| crystal | symmetry | theory | result | measured |
|---|---|---|---|---|
| HfZrN2 | R-3m | PET-OMAD-S (machine-learned potential) | minimum optical phonon frequency ω_min at the Γ point (imaginary modes negative) 146.1 cm^-1; directionally averaged linear coefficient of thermal expansion (CTE) at 300 K 6.257 ppm/K; α⊥c(300 K) 8.898 ppm/K; c-axis coefficient of thermal expansion (CTE) at 300 K 0.976 ppm/K; macroscopic Grüneisen parameter at 300 K 1.690; molar heat capacity at constant pressure and 300 K 79.12 J/(mol K) | - |
| Li2O | Fm-3m | PBEsol | minimum optical phonon frequency ω_min at the Γ point (imaginary modes negative) 444.8 cm^-1; directionally averaged linear coefficient of thermal expansion (CTE) at 300 K 20.18 ppm/K; macroscopic Grüneisen parameter at 300 K 1.393; molar heat capacity at constant pressure and 300 K 53.76 J/(mol K); entropy at 298.15 K 36.87 J/(mol K) | linear thermal expansion coefficient = 33.6 10⁻⁶/K (300 to 1280 K, mean linear coefficient), heat capacity = 53.48 J/(mol K) (298 K), standard entropy = 9.056 cal/(mol K) (fluorite, 298 K) |
| AlB2-type YB2 | P6/mmm | PET-OMAD-S (machine-learned potential) | minimum optical phonon frequency ω_min at the Γ point (imaginary modes negative) 349.1 cm^-1; directionally averaged linear coefficient of thermal expansion (CTE) at 300 K 7.388 ppm/K; α⊥c(300 K) 8.016 ppm/K; c-axis coefficient of thermal expansion (CTE) at 300 K 6.132 ppm/K; macroscopic Grüneisen parameter at 300 K 1.348; molar heat capacity at constant pressure and 300 K 54.54 J/(mol K) | linear thermal expansion coefficient = 9.4 10⁻⁶/K (AlB2 type, along a, 293 to 873 K), linear thermal expansion coefficient = 9.4 10⁻⁶/K (in the basal plane, 300 to 900 K), linear thermal expansion coefficient = 8.5 10⁻⁶/K (along c, 300 to 900 K) |
| OsB2 (osmium diboride) | P6_3/mmc | PET-OMAD-S (machine-learned potential) | minimum optical phonon frequency ω_min at the Γ point (imaginary modes negative) 130.3 cm^-1; directionally averaged linear coefficient of thermal expansion (CTE) at 300 K 4.547 ppm/K; α⊥c(300 K) 4.457 ppm/K; c-axis coefficient of thermal expansion (CTE) at 300 K 4.727 ppm/K; macroscopic Grüneisen parameter at 300 K 1.311; molar heat capacity at constant pressure and 300 K 48.99 J/(mol K) | - |
| L12 Ir3Zr | - | PBEsol | minimum optical phonon frequency ω_min at the Γ point (imaginary modes negative) 142.5 cm^-1; directionally averaged linear coefficient of thermal expansion (CTE) at 300 K 6.577 ppm/K; macroscopic Grüneisen parameter at 300 K 2.241; molar heat capacity at constant pressure and 300 K 98.28 J/(mol K); entropy at 298.15 K 137.52 J/(mol K) | - |
| CoSbS | P213 | PET-OMAD-S (machine-learned potential) | minimum optical phonon frequency ω_min at the Γ point (imaginary modes negative) 109.9 cm^-1; directionally averaged linear coefficient of thermal expansion (CTE) at 300 K 8.961 ppm/K; macroscopic Grüneisen parameter at 300 K 1.467; molar heat capacity at constant pressure and 300 K 67.89 J/(mol K); entropy at 298.15 K 77.70 J/(mol K) | - |
| matlockite-type PbFBr | - | PBEsol | minimum optical phonon frequency ω_min at the Γ point (imaginary modes negative) 42.81 cm^-1; directionally averaged linear coefficient of thermal expansion (CTE) at 300 K 29.59 ppm/K; macroscopic Grüneisen parameter at 300 K 2.184; molar heat capacity at constant pressure and 300 K 76.38 J/(mol K); entropy at 298.15 K 129.72 J/(mol K) | - |
| Ni2LaSi2 | I4/mmm | PET-OMAD-S (machine-learned potential) | minimum optical phonon frequency ω_min at the Γ point (imaginary modes negative) 118.1 cm^-1; directionally averaged linear coefficient of thermal expansion (CTE) at 300 K 12.10 ppm/K; macroscopic Grüneisen parameter at 300 K 1.782; molar heat capacity at constant pressure and 300 K 116.10 J/(mol K); entropy at 298.15 K 150.70 J/(mol K) | - |
| 2H delafossite copper indium oxide (CuInO2) | - | PBEsol | minimum optical phonon frequency ω_min at the Γ point (imaginary modes negative) 36.91 cm^-1; directionally averaged linear coefficient of thermal expansion (CTE) at 300 K 3.692 ppm/K; α⊥c(300 K) 4.512 ppm/K; macroscopic Grüneisen parameter at 300 K 0.571; molar heat capacity at constant pressure and 300 K 80.88 J/(mol K); entropy at 298.15 K 98.72 J/(mol K) | - |
| Ga3P2As | P3m1 | PBEsol | minimum optical phonon frequency ω_min at the Γ point (imaginary modes negative) 60.90 cm^-1; directionally averaged linear coefficient of thermal expansion (CTE) at 300 K 5.162 ppm/K; α⊥c(300 K) 5.051 ppm/K; c-axis coefficient of thermal expansion (CTE) at 300 K 5.382 ppm/K; macroscopic Grüneisen parameter at 300 K 0.694; molar heat capacity at constant pressure and 300 K 134.40 J/(mol K) | - |
| AlB2-type VB2 | P6/mmm | PBEsol | minimum optical phonon frequency ω_min at the Γ point (imaginary modes negative) 481.7 cm^-1; directionally averaged linear coefficient of thermal expansion (CTE) at 300 K 5.366 ppm/K; α⊥c(300 K) 3.446 ppm/K; c-axis coefficient of thermal expansion (CTE) at 300 K 9.206 ppm/K; macroscopic Grüneisen parameter at 300 K 1.464; molar heat capacity at constant pressure and 300 K 45.57 J/(mol K) | linear thermal expansion coefficient = 7.6 10⁻⁶/K, linear thermal expansion coefficient = 4.7 10⁻⁶/K (in the basal plane, 300 K, high-temperature X-ray powder diffraction), linear thermal expansion coefficient = 7.5 10⁻⁶/K (AlB2 type), heat capacity = 46.98 J/(mol K) (298 K) |
| ScKO2 | R-3m | PBEsol | minimum optical phonon frequency ω_min at the Γ point (imaginary modes negative) 127.0 cm^-1; directionally averaged linear coefficient of thermal expansion (CTE) at 300 K 12.64 ppm/K; α⊥c(300 K) 11.36 ppm/K; c-axis coefficient of thermal expansion (CTE) at 300 K 15.19 ppm/K; macroscopic Grüneisen parameter at 300 K 1.586; molar heat capacity at constant pressure and 300 K 84.20 J/(mol K) | - |